Calculated properties

According to HSE06 + SOC, AlAs0.8125Sb0.1875/In0.3125Ga0.6875As on InP(001) has an electron barrier from the first layer into the second of -0.618 eV, a hole barrier from the first layer into the second of -0.285 eV, a calculated first layer's gap of 1.491 eV and a calculated second layer's gap of 0.589 eV.

According to r2SCAN+U+rVV10, Ag2FeI4 (silver iron iodide) (I-42m) has a hole mass (in the ab plane) of 1.8 m_e and a hole mass (along c) of 2.8 m_e.

At the r2SCAN level, Hf2BiP (hafnium bismuth phosphide) (R3m) shows a calculated band gap of 0.00 eV.

At the PBEsol level, ZnAl4As4Se (R3m) shows a mean electron mass of 0.34 electron masses.

At the r2SCAN level, Na2TlPuO6 (sodium thallium plutonium oxide) (P21/c) shows a nearest neighbours (Pu–O) of 1.91 Å, a nearest neighbours (Tl–O) of 2.03 Å and a nearest neighbours (Na–O) of 2.34 Å.

At the r2SCAN+U shifted to the HSE06 gap level, Cs2VF6 (cesium vanadium fluoride) (Cmcm) shows a refractive index at long wavelengths of 1.56, an electronic permittivity of 2.42, a refractive index at 589 nm of 1.57, a birefringence at long wavelengths of 0.034, a birefringence at 589 nm of 0.037 and a Abbe number of 56.

According to r2SCAN+U, Y2MnFeO6 (yttrium manganese iron oxide) (P21/c) (remark: without LO-TO splitting) has a top optical phonon of 638 cm⁻¹.

According to r2SCAN with HSE06 band edges, an As_Cu center in Cu6Hg3As4S12 (R3) (Wyckoff position 9b at (0.03, 0.6, 0)) (remark: further charges may be stable) has a unpaired electrons (charge +2) of 0.00, a unpaired electrons (charge +1) of 1 and a unpaired electrons (charge 0) of 0.00.

At the r2SCAN level, NiRh6Zn (C2/m) (remark: metallic, and in good metals electrons carry most of the heat) shows a bulk over shear modulus of 2.11, a longitudinal sound speed of 5.89 km/s, a transverse sound speed of 3.18 km/s, a mean sound speed of 3.55 km/s, a Debye temperature of 445 K and a minimum lattice thermal conductivity of 1.2 W/(m K).

According to PBEsol, Hf3ZrSn2 intermetallic (P-4m2) (under biaxial strain of -1.5% in the (001) plane) has a volume of 21.4 Å³ per atom.

At the MACE-MPA-0 (machine-learned potential) level, Ta4W4Mo3 (C2/m) shows an energy of formation of -0.09 eV per atom.

According to r2SCAN, Na2ZnF4 (I4/mmm) has a calculated band gap of 4.52 eV.

At the r2SCAN level, Cr3AlC (chromium aluminum carbide) (Pm-3m) shows a permittivity at 633 nm (ε1) of 4.6 and a permittivity at 633 nm (ε2) of 21.

At the RS-DDH level, MgZn3O4 (Cmmm) shows a calculated widest gap near the Fermi level of 3.481 eV and a calculated gap between filled and empty levels of 3.481 eV. As measured, MgZn3O4 (alloy, P63mc) has a band gap of 3.83 eV (film, optical absorption).

At the SevenNet-0 (machine-learned potential) level, W2N (tungsten nitride) (Pmmn) shows an energy of formation of -0.18 eV per atom. Measurements on W2N (Fm-3m) find a formation enthalpy of -71 kJ/mol (298 K).

At the PBEsol level, AgNi2AlO4 (silver nickel aluminum oxide) (I-42m) shows a lowest optical phonon at the zone centre (negative if imaginary) of 48.31 cm⁻¹.

According to r2SCAN, BaGa2Ge2O8 (P21/c) has a rms displacement along one axis at 0 K (Ba) of 0.039 Å, a rms displacement along one axis at 0 K (Ga) of 0.039 Å, a rms displacement along one axis at 0 K (Ge) of 0.037 Å and a rms displacement along one axis at 0 K (O) of 0.062 Å.

At the HSE06 level, the Ga_Si-C_i complex in Si shows a binding energy (positive if they attract) (Ga_Si(-1) + C_i(+1) → Ga_Si–C_i(0)) of 0.83 eV and a binding energy (positive if they attract) (Ga_Si(-1) + C_i(0) → Ga_Si–C_i(-1)) of 0.39 eV.

According to r2SCAN, V5Ru6Ir intermetallic (Immm) has a volume of 13.5 Å³ per atom.

At the r2SCAN level, BiTiS2 (bismuth titanium sulfide) (P2/c) shows an elastic constant (C46) of -8.0 GPa.

At the r2SCAN level, Sc2Co3Pt intermetallic (P63/mmc) shows a plasma frequency of 3.14 eV, a rms Fermi velocity of 3.36 ×10⁵ m/s, a resistivity times mean free path of 18.4 ×10⁻¹⁶ Ω m², a lowest plasma frequency of 3.06 eV, a highest plasma frequency of 3.28 eV and a resistivity times mean free path along best axis of 15.2 ×10⁻¹⁶ Ω m².

At the r2SCAN+D3(BJ) level, Ca4AlGa3As4O4 (Cm) (remark: doubtful: it includes the strain energy of another functional's geometry) shows an energy of mixing from CaAlAsO and CaGaAsO in the P63mc structure of 0.835 meV/atom.

According to AMSET (on r2SCAN+U's bands), CoAuO2 (cobalt gold oxide) (P63/mmc) has a mobility of electrons in the photodiode of 352.5 cm²/(V s) and a mobility of holes in the photodiode of 353.2 cm²/(V s).

According to PBEsol, ScAgSn2Se4 (scandium silver tin selenide) (P1) (remark: doubtful: the gap is so narrow that the bands may be inverted) has a mean electron mass of 0.75 electron masses.

At the r2SCAN+rVV10 with HSE06 band edges level, a Fe_Sn center in chalcopyrite MgSnAs2 shows a transition level above valence band (0/-1) of 0.25 eV and a transition level below conduction band (0/-1) of 1.05 eV.

At the r2SCAN+rVV10 level, C14H20CaO2 (Fdd2) shows a hole mass (along a) of 30 m_e.

According to PET-MAD-S 1.6 (machine-learned potential), a neutral V_Al center in CaMgAl4 intermetallic (F-43m) (48 atoms per supercell, pure elements as reference) has a defect formation energy of 1.07 eV.

According to r2SCAN, BaLaIn6 (Pmm2) has a bulk modulus of 43 GPa.

At the PBEsol level, PoGa2S4 (I4/m) ((001) plane strained biaxially by +3.6%, remaining dimensions unchanged) shows a lowest optical phonon at the zone centre (negative if imaginary) of 90.26 cm⁻¹, a mean electronic relative permittivity of 7.233, a long-wavelength refractive index (mean over directions) of 2.689 and a birefringence (extraordinary less ordinary index) of -0.391.

At the r2SCAN+rVV10 level, In4S3 (indium sulfide) (Pnnm) shows a distance to the next valence band of 0.25 eV.

According to r2SCAN, Hf3SnB (hafnium tin boride) (Cmcm) has a mean Bader charge (Hf) of 1.31 e, a mean Bader charge (Sn) of -1.62 e and a mean Bader charge (B) of -2.30 e.

At the r2SCAN and r2SCAN+rVV10 level, SrBiAlS4 (strontium bismuth aluminum sulfide) (P21/m) (remark: has imaginary modes) shows an electronic permittivity of 6.40, a refractive index of 2.53, a birefringence of 0.178, a reflectance below the gap of 0.188, an electronic polarisability of 26.0 Å³ per formula unit and a highest polar longitudinal frequency of 516 cm-1.